{"compound": "Sc4Cu2Ga5", "space_group": "P2/m", "method": "r2SCAN", "energy above hull [meV/atom]": 121, "cohesive energy [eV/atom]": 3.96, "states at Fermi level [per eV per atom]": 0.64, "unenhanced Sommerfeld coefficient [mJ/(mol K²)]": 16.6, "density [g/cm³]": 5.67}
{"compound": "weberite-type Y3TaO7", "space_group": "C2221", "method": "r2SCAN", "volume at 300 K [Å³/atom]": 13.39, "density at 300 K [g/cm³]": 6.31, "static bulk modulus [GPa]": 142, "bulk modulus at 0 K [GPa]": 140, "bulk modulus at 300 K [GPa]": 138, "heat capacity at constant pressure at 300 K [J/(mol K)]": 218, "experiment": "volume 13.17 Å³/atom (diffraction)"}
{"compound": "Mg3RhIr2Ga3", "space_group": "P-62m", "method": "r2SCAN", "energy above hull [meV/atom]": 64, "cohesive energy [eV/atom]": 4.22, "states at Fermi level [per eV per atom]": 0.37, "unenhanced Sommerfeld coefficient [mJ/(mol K²)]": 7.92, "density [g/cm³]": 9.18, "formation energy with spin-orbit coupling [eV/atom]": -0.503}
{"compound": "Sc3CoAl3Ge2", "space_group": "P-62m", "system": "+1% (10-10) biaxial strain", "method": "PBEsol+DMFT", "electronic heat capacity coefficient γ [mJ/(mol K²)]": 7.704}